Calculated properties

| formula | symmetry | case | functional | result | measured |
|---|---|---|---|---|---|
| Ni9InSb2 (nickel indium antimonide) | P4/mmm, No. 123 | - | DFT (r2SCAN) | unscreened plasma energy of free electrons 2.45 eV; least unscreened plasma energy over polarisations 2.09 eV; lowest plasmon 16.43 eV; plasmonic quality −ε1/ε2 at 633 nm 0.63; sunlight absorbed by an opaque piece 36 %; daylight through a 10 nm film 27 % | - |
| Y-Mg-Zn compound YMgZn10 | Pmmm, No. 47 | - | DFT (r2SCAN) | resistivity times mean free path along worst axis 22.4 ×10⁻¹⁶ Ω m² | - |
| wolframite-type InNbO4(010)/scheelite-type CaWO4(112) | - | - | r²SCAN+rVV10 | work of separation 0.861 J/m²; shortest distance across 2.26 Å; interface dipole 0.0416 eV | - |
| AuAl | P21/m | - | HISS | volume 16.9 Å³/atom | - |
| Co2Pd2O7 | Fd-3m | at 300 K | r²SCAN+U | median free path (heat carriers) 35 nm; median speed (heat carriers) 3.7 km/s; median lifetime (heat carriers) 6.6 ps | - |
| α-B2O3 | P3121, No. 152 | at 600 K | DFT (r2SCAN) | lattice thermal conductivity within one 100 nm grain (a) 5.7 W/(m K); lattice thermal conductivity within one 100 nm grain (b) 5.7 W/(m K); lattice thermal conductivity within one 100 nm grain (c) 3.0 W/(m K) | - |
| AlTiNS2 | Pmmn, No. 59 | - | r²SCAN+rVV10 | formation energy -1.40 eV/atom | - |
| chalcopyrite TlCuSe2 | - | - | DFT (r2SCAN) | formation energy -0.30 eV/atom | formation enthalpy = -98 kJ/mol, or -0.254 eV per atom (at 298 K, by electromotive force measurements) |